At the DFT (PBEsol) level, zinc-blende CdTe shows a polycrystalline Poisson's ratio ν (Hill average) of 0.348, an aggregate compressional wave velocity VP of 3.216 km/s, a shear sound speed (polycrystalline) of 1.552 km/s and an elastic-constant Debye temperature TD of 160.0 K. As measured, it has a Poisson's ratio of 0.4, a longitudinal speed of sound of 3.4 km/s (zincblende, 300 K), a transverse speed of sound of 1.7 km/s (zincblende, 300 K) and a Debye temperature of 158 K (from elastic constants, from measured elastic constants).